Calculated properties

PBEsol gives CsEuS2 (P63/mmc) a crystal density of 4.944 g/cm^3, an average nearest-neighbor distance ⟨d_NN⟩ of 2.963 Å, a cell length a of 4.145 Å, a cell parameter along the c axis of 15.75 Å and a mean distance between the europium site and the 6 closest atoms of 2.801 Å. In experiments on it, a = 4.131 Å. HSE06+D3 predicts that InI (No. 63) has a cell length a of 4.734 Å, a unit cell dimension b of 12.451 Å and a cell parameter along the c axis of 4.683 Å. In experiments on it, a = 4.75, b = 12.76, c = 4.91 Å (diffraction, on the paper's own axes). r2SCAN predicts that ZnCo2Fe(210) (No. 225) has a WF of 4.3 eV. PBEsol gives L12 Ni3Ge (biaxially strained by -3% in the (111) plane) a lowest zone-center optical phonon frequency (negative if imaginary) of 165.0 cm^-1. r²SCAN+U shifted to the HSE06 gap predicts that CoMg14CaO16 (No. 123) has a static refractive index n(0) of 1.73, a high-frequency relative permittivity of 2.99, an optical constant n at 589 nm of 1.75, an optical anisotropy Δn in the long-wavelength limit of 0.011, a refractive-index anisotropy at 589 nm of 0.013 and a V-number of 58. HSE06 predicts that In3Al2P4Sb (Imm2) has a calculated minimum vertical band gap of 1.310 eV and a direction-averaged hole mass m_h (harmonic mean) of 0.351 m_0. r²SCAN+rVV10 gives Bi2Pt (No. 58) an electron occupation of the 5d subshell per platinum atom of 9.0, a mean energy of the filled platinum 5d states measured from the Fermi level of -3.72 eV, an electron occupation of the 6s subshell per bismuth atom of 1.8, a mean energy of the filled bismuth 6s states measured from the Fermi level of -11.17 eV, an electron occupation of the 6p subshell per bismuth atom of 3.1 and a mean energy of the filled bismuth 6p states measured from the Fermi level of -3.21 eV. r²SCAN+rVV10 predicts that MoO3-II (No. 11) has an average linear thermal expansion coefficient at 300 K of 16.1 10⁻⁶/K, an average Gruneisen parameter at 300 K of 0.75, a thermal pressure coefficient γ_V at 300 K of 1.8 MPa/K, a zero-point lattice expansion ΔV/V of 0.67 % of volume, a V(300 K) of 12.56 Å3/atom and a density at 300 K of 4.76 g/cm^3. In the lab, MoO3 (Pnma) shows a volume of 12.69 Å³/atom (diffraction). In the lab, MoO3 (molybdite, Pnma) shows a density of 4.71 g/cm³ (299 K, X-ray density). r²SCAN with HSE06 band edges gives Sr vacancy in perovskite SrHfS3 (Pnma) (in the growth that favours it most) (remark: further charges may be stable) a formation energy in the +4 charge state with the Fermi level at the valence band maximum of 0.03 eV, a formation energy in the +2 charge state with the Fermi level at the valence band maximum of 0.60 eV, a formation energy in the +1 charge state with the Fermi level at the valence band maximum of 2.25 eV, a formation energy in the 0 charge state with the Fermi level at the valence band maximum of 2.83 eV and a formation energy in the -2 charge state with the Fermi level at the valence band maximum of 3.93 eV. r²SCAN+rVV10 gives PtSr2As2 (No. 12) a free-carrier plasma frequency of 2.57 eV, an rms Fermi velocity ⟨v_F²⟩^(1/2) of 4.38 ×10⁵ m/s, a ρ·λ of 36.5 ×10⁻¹⁶ Ω m², a minimum plasma frequency of 0.79 eV, a largest principal plasma frequency of 4.00 eV and a ρ × λ (best axis) of 17.3 ×10⁻¹⁶ Ω m². r2SCAN predicts that Zn3CaBa3 (No. 63) has a formation enthalpy of -0.1 eV atom⁻¹. r2SCAN gives Co2RbSe3 (No. 63) (calculated at 300 K) a median MFP of heat-carrying phonons of 2.7 nm, a median group velocity of heat-carrying phonons of 1.2 km s⁻¹ and a median relaxation time of heat-carrying phonons of 2.2 ps.